indium aluminum arsenide (In2AlAs3) (I-4m2, No. 119) by r2SCAN+rVV10 → calculated band gap 0.83 eV
TiMoSiC3 (P3m1) by PBEsol+SOC → calculated band gap 0.00 eV
NaLi2CeBr6 (R3) by HSE → calculated band gap 4.83 eV
BaCoF4 (Cmc21) by B3LYP → calculated band gap 4.89 eV
potassium rhodium selenide (KRhSe2) (R-3m, No. 166) by G0W0 with spin-orbit coupling → calculated band gap 1.43 eV
CaTi2O5 (Pmmn) by GW (G0W0 from r2SCAN) → calculated band gap 5.54 eV
UI2Br4 (P-1, No. 2) by HSE → calculated band gap 1.72 eV
copper indium chloride (Cu2InCl6) (C2/c, No. 15) by r2SCAN+U+rVV10 → calculated band gap 0.00 eV
ScCdCuTl2Te4 (C2/m, No. 12) by HSE → calculated band gap 1.21 eV
Nb11Mo intermetallic (Cmmm, No. 65), (010) surface plane, 20.8 Å film by HSE03 → calculated band gap 0.00 eV
MoZnPoO6 (P2_12_12, No. 18) by HSE → calculated band gap 4.04 eV
beryllium chromium nitride (BeCrN2) (R3m, No. 160) by HSE → calculated band gap 1.01 eV
IrRhZnGa (F-43m), -3% biaxial strain in the (110) plane by HSE → calculated band gap 0.00 eV
K2SiH2F4 (C2/m, No. 12) by HSE → calculated band gap 8.19 eV
sodium manganese rhodium sulfide (Na3MnRh3S8) (R-3m, No. 166) by r²SCAN → calculated band gap 0.75 eV
Sr4BiSbO (I4mm) by HSE → calculated band gap 1.52 eV
TaNb5Ru6 intermetallic (Immm, No. 71) by r²SCAN → calculated band gap 0.00 eV
Bi7O5F11 (C2, No. 5), on the r2SCAN structure by G0W0 from r2SCAN → calculated band gap 6.03 eV [expt.: band gap 4.05 eV (UV-vis diffuse reflectance)]
barium strontium cobalt oxide (BaSrCo4O8) (P-3, No. 147), +3% uniaxial strain along [0001], other dimensions held by r²SCAN → calculated band gap 0.00 eV
AlGaB2N4 (R3m, No. 160), +2% biaxial strain in the (0001) plane, other dimensions held by r2SCAN50 → calculated band gap 7.06 eV
RbCdVF6 (Imma) by HSE → calculated band gap 3.63 eV
Sc2Rh5AuB2 (P4/mbm) by r²SCAN → calculated band gap 0.00 eV
bismuth iron titanium oxide (Bi2FeTiO6) (C2/c, No. 15) by HSE → calculated band gap 2.05 eV
magnesium manganese plutonium oxide (Mg2MnPuO6) (R3, No. 146) by r2SCAN+U → calculated band gap 1.33 eV